Values from experiment

formula & method & unit cell volume \\
\hline
BaWO4 (I41/a, Z = 4, X-ray powder diffraction) & experiment & 399.1 Å³, or 16.63 Å³ per atom \\
DyB2Ru3 (P6/mmm, 6 atoms per cell, diffraction) & experiment & 78.45 Å³, or 13.08 Å³ per atom \\
NaS (P63/mmc, 8 atoms per cell, X-ray rotation and powder photographs) & experiment & 178.9 Å³, or 22.36 Å³ per atom \\
CdI2 (P3m1, 45 atoms per cell, diffraction) & experiment & 1596 Å³, or 35.47 Å³ per atom \\
TmCuS2 (Pnma, Z = 4, diffraction) & experiment & 326.5 Å³, or 20.40 Å³ per atom \\
GdZnAsO (P4/nmm, Z = 2, single crystal, single-crystal X-ray diffraction) & experiment & 140.6 Å³, or 17.57 Å³ per atom \\
CeSb (Fm-3m, Z = 4) & experiment & 263.1 Å³, or 32.89 Å³ per atom \\
Mg2Ga (P-62c, 18 atoms per cell, diffraction) & experiment & 362.6 Å³, or 20.15 Å³ per atom \\
RbS (R-3m, hexagonal axes, 6 atoms per cell, diffraction) & experiment & 236.3 Å³, or 39.38 Å³ per atom \\
Mg(OH)2 (brucite, trigonal, P-3m1, 5 atoms per cell, 300 K, synchrotron powder X-ray diffraction) & experiment & 41.1 Å³, or 8.22 Å³ per atom \\
GaSe (P63/mmc, Z = 4, X-ray diffraction) & experiment & 195.2 Å³, or 24.40 Å³ per atom \\
HoFeSi (PbFCl type, P4/nmm, Z = 2) & experiment & 105 Å³, or 17.50 Å³ per atom \\
Mg2TiO4 (spinel, Fd-3m, 56 atoms per cell, polycrystal, quenched from 1200 C) & experiment & 601.4 Å³, or 10.74 Å³ per atom \\
BeCu (γ cP2, Pm-3m, 2 atoms per cell) & experiment & 19.9 Å³, or 9.95 Å³ per atom \\
SmCoAsF (P4/nmm, Z = 2, 293 K, diffraction) & experiment & 129 Å³, or 16.13 Å³ per atom \\
HoPdBi (half-Heusler, F-43m, 12 atoms per cell, powder X-ray diffraction) & experiment & 288.1 Å³, or 24.01 Å³ per atom \\